First-principles data

Q: What does HSE06 give for an atomically thin sheet of FeNb₂S₆ (#12) (1-layer slab) (remark: doubtful: it includes the strain energy of another functional's geometry)?
A: The formation energy from the elements is -0.90 eV/atom.

Q: What does r2SCAN+U give for NaAc3Co2O9 (P321)?
A: The formation energy from the elements is -2.52 eV/atom.

Q: What does r²SCAN give for W12Si23Bi4As (I4/mmm)?
A: The formation energy from the elements is -0.25 eV/atom.

Q: What does r²SCAN give for CsRbBi₂ (#19)?
A: The formation energy from the elements is -0.51 eV/atom.

Q: What does r2SCAN+rVV10 give for W₂TeSe₃ (#156)?
A: The formation energy from the elements is -0.46 eV/atom.

Task: estimate the r2SCAN-L result for CaAg₆Sb₂ (#123).
Answer: formation energy from the elements -0.17 eV/atom

Q: What does mBEEF give for Ca₃Ni₂Ga₄ (#12) (remark: doubtful: it includes the strain energy of another functional's geometry)?
A: The formation energy from the elements is -0.47 eV/atom.

Q: What does r²SCAN give for half-Heusler ZrPdSn?
A: The formation energy from the elements is -0.86 eV/atom.

Q: What does r2SCAN+U give for SrFeTi(PO₄)₃ (#161)?
A: The formation energy from the elements is -2.75 eV/atom.

Task: estimate the r²SCAN result for PtAg₂ (#164).
Answer: formation energy from the elements -0.01 eV/atom

Task: estimate the r²SCAN result for In₅GaSb₆ (#157).
Answer: formation energy from the elements -0.23 eV/atom

Task: estimate the r²SCAN result for Li₂Cu₂TeO₆ (#12).
Answer: formation energy from the elements -1.33 eV/atom

Task: estimate the r²SCAN result for Sc₄CO (#74).
Answer: formation energy from the elements -1.38 eV/atom

Q: What does r²SCAN give for BaNpO₄(OH)·H₂O (#2)?
A: The formation energy from the elements is -2.19 eV/atom.

Q: What does BEEF-vdW give for Y₆Zn₄InGa (#12)?
A: The formation energy from the elements is -0.44 eV/atom.

Task: estimate the r²SCAN result for Na₄NiCr₃Se₈ (#166).
Answer: formation energy from the elements -0.98 eV/atom

Task: estimate the LDA result for ScAu2 (I4/mmm).
Answer: formation energy from the elements -0.89 eV/atom
Experiment gives it a formation enthalpy of -250.2 kJ/mol (high-temperature direct synthesis calorimetry).

Task: estimate the r²SCAN result for CaEuCu₂As₂ (#164).
Answer: formation energy from the elements -0.96 eV/atom

Q: What does r2SCAN+rVV10 give for Cu₃PdSbSe₅ (#4)?
A: The formation energy from the elements is -0.26 eV/atom.

Q: What does r²SCAN give for LiScSiO₄ (#62)?
A: The formation energy from the elements is -3.23 eV/atom.

Q: What does r²SCAN give for V₁₂MnGa₃ (#47)?
A: The formation energy from the elements is -0.21 eV/atom.

Task: estimate the HSE06 result for AgMnAs₂O₇ (#1).
Answer: formation energy from the elements -1.22 eV/atom

Q: What does r²SCAN give for GdGa (#63)?
A: The formation energy from the elements is -0.70 eV/atom.

Task: estimate the MS-PBEl result for NbWGe₂Si₂ (#99).
Answer: formation energy from the elements -0.27 eV/atom